{"compound": "Ruddlesden-Popper Fe₂La₂BaO₇", "system": "double counting: following, bands: pbesol, kelvin: 600", "method": "PBEsol+DMFT at 600 K", "magnetic-ion PDOS normalized to the total DOS at the poorer DMFT gap edge (0 when the gap is absent or determined by a wide band) [%]": 46}
{"compound": "Sc-Pt-Al compound Sc₁₁Pt₄Al₉", "space_group": "Cmmm", "method": "r2SCAN meta-GGA", "plasma frequency [eV]": 2.92, "square root of the mean-square Fermi velocity [×10⁵ m/s]": 3.82, "ρλ [×10⁻¹⁶ Ω m²]": 24.9, "lowest Drude plasma frequency [eV]": 1.65, "maximum Drude plasma frequency [eV]": 4.33, "resistivity × MFP along the best axis [×10⁻¹⁶ Ω m²]": 13.0}
{"compound": "Cs3TlMo2O8", "space_group": "P-3m1", "method": "r2SCAN shifted to the HSE06 gap", "absorption threshold for vertical transitions at α = 1 μm⁻¹ [eV]": 5.14, "theoretical E_onset − Eg [eV]": 0.06, "absorption threshold for vertical transitions at α = 10 μm⁻¹ [eV]": 5.14, "589 nm absorption coefficient due to k-conserving transitions [per μm]": 0.00, "maximum theoretical PV efficiency for a 0.5-micrometer-thick absorber (direct absorption only) [%]": 0.0}
{"compound": "GaAlLi₂K₄P₄", "space_group": "I222", "system": "-0.75% isotropic strain within the (001) plane", "method": "DFT (PBEsol)", "theoretical lowest direct band-gap energy E_dir [eV]": 1.838}
{"compound": "C₈H₅ClN₄", "space_group": "P1̄", "method": "HSE06 hybrid DFT", "theoretical direct band gap [eV]": 3.89, "theoretical E_gap with SO coupling [eV]": 3.89}
{"compound": "As2TeSe2", "space_group": "Pmn21", "method": "the RPA on formation and cohesion (on r2SCAN's orbitals)", "cohesive energy in the random-phase approximation [eV/atom]": 2.61}
{"compound": "barium aluminum arsenide (BaAl₂As₂)", "space_group": "P2₁/c", "method": "r2SCAN+rVV10 shifted to the HSE06 gap", "theoretical E_onset − Eg [eV]": 0.25, "absorption threshold for vertical transitions at α = 10 μm⁻¹ [eV]": 2.23, "589 nm absorption coefficient due to k-conserving transitions [per μm]": 6.2, "maximum theoretical PV efficiency for a 0.5-micrometer-thick absorber (direct absorption only) [%]": 23.1}
{"compound": "W-Ru compound W₅Ru₃", "space_group": "P4̄m2", "method": "PET-MAD-S 1.6 (machine-learned potential)", "lowest Γ-point phonon frequency excluding acoustic modes (imaginary reported as negative) [1/cm]": 79.55}
{"compound": "potassium palladium mercury chloride (K₂PdHg₂Cl₈)", "space_group": "C2/m", "system": "+3% isotropic strain within the (100) plane", "method": "DFT-LDA", "remark": "doubtful: it relaxed to a cell whose proportions differ from the given one's by over 8%", "effective mass of electrons [m₀]": 2.06}
{"compound": "magnesium cobalt sulfide (MgCo₂S₄)", "space_group": "Fd3̄m", "system": "(111) facet, terminated by a half-occupied layer of Co over Mg", "method": "r2SCAN meta-GGA", "displacement of surface cobalt atoms away from the middle of the slab [Å]": -0.41}
{"compound": "Cu2ZrTeSeS", "space_group": "C2/m", "method": "r2SCAN meta-GGA", "hole mass along the b-axis [m₀]": 0.26, "hole effective mass along a direction 22° from [101̄] [m₀]": 1.7, "hole effective mass along a direction 29° from [101] [m₀]": 3.3}
{"compound": "potassium zirconium vanadium fluoride (KZrVF₇)", "space_group": "Pnna", "method": "r2SCAN+U", "effective mass of electrons along the crystallographic b axis [m₀]": 5.9}
{"compound": "CdTi₈B₁₄Sb", "space_group": "Pmn2₁", "method": "r2SCAN meta-GGA", "formation enthalpy [eV/atom]": -1.0}
{"compound": "potassium silver copper chloride (KAg₂CuCl₆)", "space_group": "P1", "method": "r2SCAN+U+rVV10", "formation enthalpy [eV/atom]": -0.9}
{"compound": "Ga₂CuAsSe₂", "space_group": "I4̄m2", "system": "interstitial H, at the allowed chemical potentials that minimize its formation energy", "method": "r2SCAN with HSE06 band edges", "remark": "further charges may be stable", "formation energy at the VBM for charge state +1 [eV]": 1.22, "formation energy at the VBM for charge state -1 [eV]": 2.89}
{"compound": "Sc2Hf3TaN6", "space_group": "C2/m", "method": "r2SCAN meta-GGA", "n(N 2p) per atom summed over filled states": 4.2, "barycentre of the filled part of the N 2p band referenced to the Fermi energy [eV]": -5.54}
{"compound": "ordered Mg₀.₅Cd₀.₅Te", "space_group": "I4̄2d", "system": "p-type transport", "method": "r2SCAN + spin-orbit coupling", "thermopower S with 1e+18 carriers/cm³ at 900 K [μV/K]": 668, "thermopower S with 1e+19 carriers/cm³ at 900 K [μV/K]": 470, "thermopower S with 1e+20 carriers/cm³ at 900 K [μV/K]": 277, "thermopower S with 1e+21 carriers/cm³ at 900 K [μV/K]": 114}
{"compound": "ZnNi2O4", "space_group": "I41/a", "system": "(110) surface, ending in half a plane of Zn over O", "method": "r2SCAN meta-GGA", "work function [eV]": 5.3}
{"compound": "KNO₃", "space_group": "R32", "method": "MS-B86bl", "volume [Å3/atom]": 20, "experimental value": "KNO3 (R3m): volume 15.53 Å³/atom (298 K, diffraction)"}
{"compound": "C₃NH₅Br", "system": "ultrathin sheet", "method": "mBEEF", "ionisation energy [eV]": 7.2}
{"compound": "lutetium niobium oxide (Lu₃NbO₇)", "space_group": "Cmcm", "system": "fixed La₃NbO₇ cell", "method": "r2SCAN meta-GGA", "theoretical lowest direct band-gap energy E_dir [eV]": 3.200, "experimental value": "unstrained Lu3NbO7 (alloy, Fm-3m): band gap 3.8 eV (absorption edge in optical transmission)"}
{"compound": "Fe2Pt", "space_group": "C2/m", "method": "PBEsol+DMFT", "maximum PM-phase persistent d-shell moment [μB]": 2.516, "instantaneous d-shell moment (maximum over sites) [μB]": 2.763}
{"compound": "InGeSe₃", "space_group": "R3̄", "method": "r2SCAN meta-GGA", "bulk modulus K [GPa]": 23}
{"compound": "potassium thallium manganese chloride (KTl₃Mn₂Cl₉)", "space_group": "P3̄m1", "method": "HSE06 hybrid DFT", "max abs(m) in Mn atomic spheres [μB]": 4.15}
{"compound": "Ag₄PbCaGe₂S₈", "space_group": "P222", "method": "vdW-DF2", "remark": "doubtful: it relaxed to a cell whose proportions differ from the given one's by over 8%", "theoretical energy band gap [eV]": 0.6}
{"compound": "Rb2CuF6", "space_group": "I4/mmm", "method": "r2SCAN meta-GGA", "formation enthalpy [eV/atom]": -2.2}
{"compound": "Rb₂SbSnH", "space_group": "P2₁/m", "method": "r2SCAN meta-GGA", "orientationally averaged effective hole mass (harmonic average) [m₀]": 0.476}
{"compound": "Tl2MgO4", "space_group": "Fd-3m", "method": "r2SCAN meta-GGA", "magnetization M [μB per atom]": 0.0}
{"compound": "manganese titanium nitride (MnTiN)", "space_group": "P4/nmm", "system": "double counting: fixed, bands: r2scan, kelvin: 600", "method": "r2SCAN+DMFT at 600 K with a fixed double counting, paramagnetic", "Eg (DMFT, paramagnetic) [eV]": 0.0, "maximum persistent local magnetic moment along one axis in the paramagnetic state (DMFT) [μB]": 0.86, "maximum instantaneous local moment along a single axis (DMFT) [μB]": 2.27}
{"compound": "lithium platinum boride (Li₂Pt₃B)", "space_group": "P4₃32", "method": "r2SCAN meta-GGA", "optical reflectivity R at 450 nm [%]": 56, "optical reflectivity R at 550 nm [%]": 59, "optical reflectivity R at 633 nm [%]": 59, "optical reflectivity R at 650 nm [%]": 60}
{"compound": "tin selenide (Sn₅Se₆)", "space_group": "R3̄m", "system": "+1% isotropic strain within the (0001) plane", "method": "r2SCAN+rVV10", "relative change in the (0001) interplanar spacing [%]": -1.214}
{"compound": "Hf4RuCu", "space_group": "F-43m", "system": "(110) surface", "method": "r2SCAN meta-GGA", "surface energy per unit area [J/m^2]": 2.1}